DFT results

## Sc2CsS3 [P-3m1]
DFT-r2SCAN results
D_calc: 3.85 g/cm³
E_compound − E_competing phases: 9 meV per atom
atomisation energy per atom: 4.95 eV atom⁻¹
D(EF): 0.31 per eV per atom

## ferberite (FeWO4) [P2/c]
r²SCAN+U results
largest atomic magnetic moment: 3.45 μB
spontaneous magnetization: 0.00 T
magnetic energy difference ΔE = E_other − EFM (lowest-energy other order): -5 meV per magnetic atom
observed: ordered moment 4.75 μB (for Fe, at 30 K, by neutron diffraction, on a powder)

## Ag2ScAlO4 [P2/m], 3 + 3 superlattice
DFT-r2SCAN results
ΔEf: -2.31 eV atom⁻¹

## GaSc2N3 [P-3m1]
DFT-PBEsol results
lattice parameter a: 3.128 angstrom
lattice constant c: 7.503 angstrom
D_calc: 5.267 g/cm³
mean nearest-neighbour (NN) spacing: 2.185 angstrom